Computed values

Task: estimate the GGA-PBEsol result for a Ga1 Ir1 La1 Y1(010) slab (Amm2) (thickness t = 6.2 Å).
Answer: average DOS within approximately ±0.2 eV of the Fermi level 0.907 states/eV per atom

Q: What does r²SCAN give for B1 Ni2 Ru1 Sc1 (P4/mmm)?
A: The number of electrons in occupied 3d states per Sc atom is 1.8, the scandium 3d band centre (filled states only, Fermi level at zero) is -2.55 eV, the number of electrons in occupied 3d states per Ni atom is 8.8, the nickel 3d band centre (filled states only, Fermi level at zero) is -2.24 eV, the number of electrons in occupied 4d states per Ru atom is 7.5 and the ruthenium 4d band centre (filled states only, Fermi level at zero) is -2.69 eV.

Q: What does HSE06 give for In1 O6 Sr2 Ta1 (C2/m)?
A: The computed smallest direct gap is 5.75 eV, the computed energy gap including spin-orbit interaction is 5.73 eV and the computed min. direct gap (incl. SOC) is 5.73 eV.
In the lab, In1 O6 Sr2 Ta1 (P21/c) shows a band gap of 3.84 eV (powder, diffuse reflectance).

Q: What does r²SCAN give for Pd1 Rh3 Sn4 Sr2 (P-4m2)?
A: The (ρλ)_max (worst transport axis) is 33.6 ×10⁻¹⁶ Ω m².

Task: estimate the r²SCAN result for Ta2Co2AlSb (I-42d) (remark: doubtful).
Answer: m_e* 1.19 m0

Q: What does LDA give for magnesium tantalate (Imm2) (remark: doubtful: it includes the strain energy of another functional's geometry)?
A: The formation energy is -3.15 eV atom⁻¹.

Task: estimate the r²SCAN+rVV10 result for C9H19B10N (P-1).
Answer: E_hull 174 meV atom⁻¹, cohesive energy E_c 4.75 eV atom⁻¹ and density 1.24 g cm⁻³

Task: estimate the r²SCAN result for Ir1 Rh3 (I4/mmm).
Answer: N(E_F) with SOC 1.12 per eV per atom and E_coh (SOC) 5.57 eV atom⁻¹

Task: estimate the GGA-PBEsol result for CaTi3O (Cmcm).
Answer: average surface energy γ_avg of the Wulff particle 1.28 J m-2, Wulff area fraction of the main facet family 31 %, Wulff shape flatness 1.157, elongation of the Wulff shape 1.27, ECS sphericity 0.93 and ΔE_f (5 nm particle) -0.764 eV atom⁻¹

Q: What does r²SCAN+rVV10 give for Ge1 Ni1 S3 (Amm2)?
A: The number of electrons in occupied 3d states per Ni atom is 8.7, the Ni 3d-band center vs. VBM (occupied states) is -1.27 eV, the number of electrons in occupied 4s states per Ge atom is 1.2, the Ge 4s-band center vs. VBM (occupied states) is -10.56 eV, the number of electrons in occupied 4p states per Ge atom is 2.2 and the number of electrons in occupied 3p states per S atom is 4.5.

Task: estimate the r²SCAN+rVV10 result for a-(ZnO)0.889(In2O3)0.111 (remark: a learned potential made the glass).
Answer: harmonic specific heat at 100 K 0.219 kJ/(kg K), harmonic specific heat at 150 K 0.309 kJ/(kg K), harmonic specific heat at 200 K 0.375 kJ/(kg K), harmonic specific heat at 250 K 0.423 kJ/(kg K), harmonic specific heat at 300 K 0.456 kJ/(kg K) and harmonic specific heat at 400 K 0.496 kJ/(kg K)

Q: What does PBE0 give for Ta on Hf's site next to a vacancy of O in HfZrO4 (Pc) (an ordered alloy) (remark: some electrons of Ta_Hf–v_O(-5) may be the host's own; Ta_Hf–v_O(-5) may not be converged; some electrons of Ta_Hf(-3) may be the host's own)?
A: The E_bind (> 0 is attractive) for (Ta_Hf–Vac_O)⁻⁵ formed from Ta_Hf⁻³ + Vac_O⁻² is 0.57 eV.

Task: estimate the SOGGA result for platinum(II) sulfide (P63mc) (remark: doubtful: it relaxed to a cell whose proportions differ from the given one's by over 8%).
Answer: formation energy -0.01 eV atom⁻¹
In the lab, PtS (cooperite, P42/mmc) shows a formation enthalpy of -81.6 kJ/mol.

Task: estimate the HSE06 + spin-orbit coupling result for electron carriers in Ca1 Nb2 O4 (Pbcm).
Answer: Seebeck coefficient at 600 K and a carrier concentration of 1e+18 cm⁻³ -708 μV K⁻¹, Seebeck coefficient at 600 K and a carrier concentration of 1e+19 cm⁻³ -510 μV K⁻¹, Seebeck coefficient at 600 K and a carrier concentration of 1e+20 cm⁻³ -314 μV K⁻¹ and Seebeck coefficient at 600 K and a carrier concentration of 1e+21 cm⁻³ -133 μV K⁻¹

Task: estimate the r²SCAN result for Bi2 Co1 Hf6 (P-62m).
Answer: formation energy -0.27 eV atom⁻¹

Q: What does r²SCAN+rVV10 give for amorphous Ta93Si7 oxide (remark: a learned potential made the glass; this method failed its lab check; its conductivities tend to be low)?
A: The harmonic Allen-Feldman heat conductivity at 300 K is 0.624 W/(m K) and the thermal diffusivity (300 K) is 0.295 mm²/s.